{"formula": "TmNiBN (tetragonal, P4/nmm, Z = 2)", "source": "experimental", "unit cell volume": "88.87 Å³, or 11.11 Å³ per atom"}
{"formula": "H6C2SO (P21/c, Z = 4, 2 K, diffraction)", "source": "experimental", "unit cell volume": "393.9 Å³, or 9.85 Å³ per atom"}
{"formula": "ZnP2H12C4O14 (P-1, Z = 1, 300 K, diffraction)", "source": "experimental", "unit cell volume": "317.9 Å³, or 9.63 Å³ per atom"}
{"formula": "MoSe2 (drysdallite, P63/mmc, 6 atoms per cell)", "source": "experimental", "unit cell volume": "121 Å³, or 20.16 Å³ per atom"}
{"formula": "ZrRhGa (P-62m, 9 atoms per cell, X-ray diffraction)", "source": "experimental", "unit cell volume": "151.7 Å³, or 16.86 Å³ per atom"}
{"formula": "MgAg (Pm-3m, 2 atoms per cell, diffraction)", "source": "experimental", "unit cell volume": "35.29 Å³, or 17.64 Å³ per atom"}
{"formula": "Li2TiO3 (C2/c, 48 atoms per cell, diffraction)", "source": "experimental", "unit cell volume": "425.2 Å³, or 8.86 Å³ per atom"}
{"formula": "Ba3Sc2Cu2S2O5 (I4/mmm, Z = 2, synchrotron powder XRD)", "source": "experimental", "unit cell volume": "465.9 Å³, or 16.64 Å³ per atom"}
{"formula": "Te2I (Pnma, Z = 8, diffraction)", "source": "experimental", "unit cell volume": "863.6 Å³, or 35.98 Å³ per atom"}
{"formula": "MoWC2 (hexagonal P6_3/mmc, P63/mmc, Z = 2, ceramic, X-ray diffraction)", "source": "experimental", "unit cell volume": "83.23 Å³, or 10.40 Å³ per atom"}
{"formula": "Nb3Sn (Pm-3n, 8 atoms per cell, powder X-ray diffraction)", "source": "experimental", "unit cell volume": "148.2 Å³, or 18.53 Å³ per atom"}
{"formula": "LuB2Ru3 (P6/mmm, Z = 1, powder X-ray diffraction)", "source": "experimental", "unit cell volume": "77.47 Å³, or 12.91 Å³ per atom"}
{"formula": "BaNaAlS3 (Pnma, Z = 8, 296 K, diffraction)", "source": "experimental", "unit cell volume": "1191 Å³, or 24.80 Å³ per atom"}
{"formula": "LaFe4Cu3O12 (Im-3, Z = 2, 300 K, diffraction)", "source": "experimental", "unit cell volume": "410 Å³, or 10.25 Å³ per atom"}
{"formula": "LiDyP4O12 (C2/c, Z = 4, 295 K, diffraction)", "source": "experimental", "unit cell volume": "884.2 Å³, or 12.28 Å³ per atom"}
{"formula": "LuSnAu (F-43m, Z = 4, diffraction)", "source": "experimental", "unit cell volume": "283 Å³, or 23.58 Å³ per atom"}